First-principles data

crystal & symmetry & measured & functional & result \\
\hline
Ca2SiO4 & Imma & Ca2SiO4 (phase not stated): Young's modulus 140 GPa & r2SCAN+rVV10 & shear modulus 66 GPa; Young's modulus of elasticity 170 GPa \\
PtSn$_{4}$ & Ccce, no. 68 & - & r²SCAN & shear modulus 36 GPa; Young's modulus of elasticity 92 GPa \\
CrTi$_{3}$Se$_{6}$ & R$\bar{3}$, no. 148 & - & r²SCAN & shear modulus 42.4 GPa; Young's modulus of elasticity 101 GPa; Poisson coefficient 0.19; D$_{calc}$ 5.41 g cm⁻³; bulk modulus 52.4 GPa; A$_{U}$ 0.24 \\
Mg$_{30}$FeAlO$_{32}$ & P4/mmm, no. 123 & - & r2SCAN+U & shear modulus 128 GPa; Young's modulus of elasticity 305 GPa; Poisson coefficient 0.20; D$_{calc}$ 3.70 g cm⁻³; bulk modulus 167 GPa; A$_{U}$ 0.14 \\
cubic NaMgF$_{3}$ & - & NaMgF3 (Pnma): bulk modulus 75.6 GPa (single crystal, Brillouin scattering); NaMgF3 (neighborite, perovskite type, Pcmn, Pnma): density 3.058 g/cm³ (X-ray density); NaMgF3 (perovskite, Pnma): shear modulus 46.7 GPa (298 K, Voigt-Reuss-Hill average) & r²SCAN & shear modulus 48.4 GPa; Young's modulus of elasticity 121 GPa; Poisson coefficient 0.25; D$_{calc}$ 2.95 g cm⁻³; bulk modulus 79.2 GPa; A$_{U}$ 0.31 \\
Zr$_{3}$NiPd$_{3}$As$_{4}$ & Pm, no. 6 & - & r²SCAN & shear modulus 55.3 GPa; Young's modulus of elasticity 146 GPa; Poisson coefficient 0.32; D$_{calc}$ 8.08 g cm⁻³; bulk modulus 134 GPa; A$_{U}$ 0.24 \\
Cd$_{3}$PI$_{3}$ & Pm, no. 6 & - & r²SCAN & shear modulus 8 GPa; Young's modulus of elasticity 22 GPa \\
Hf$_{3}$Pd$_{12}$In & P4/mmm, no. 123 & - & r²SCAN & shear modulus 84.3 GPa; Young's modulus of elasticity 219 GPa; Poisson coefficient 0.30; D$_{calc}$ 12.6 g cm⁻³; bulk modulus 184 GPa; A$_{U}$ 0.29 \\